formula  space group  system  experiment  method  remark  calculated energy band gap [eV]
Sr2CaHf3B6O18  R3, rhombohedral  -  -  PBE0  -  7.72
C4H10NO5Re  Pca21  at 1 GPa  -  HSEsol+SOC  -  5.21
post-perovskite MgGeO3  Cmcm, orthorhombic  -  MgGeO3 (Pbca): optical gap 5.68 eV (polycrystal, 295 K, diffuse reflectance)  GW (G0W0@r2SCAN)  -  5.61
NiMo2P3  C2/m, monoclinic  -  -  r2SCAN meta-GGA  -  0.00
LiFeO2  Pna21  -  -  HSE06 hybrid DFT  -  4.67
NdCrAsO  P4/nmm  -  -  HSE06 hybrid DFT  4f levels left out  0.00
SnTeS4  P2/m, monoclinic  -  -  HSE06+D3(BJ)  -  1.16
Zn2MgBa  R3m, rhombohedral  ε = +2% along [0001], all other strain components zero  -  r2SCAN+SOC  -  0.00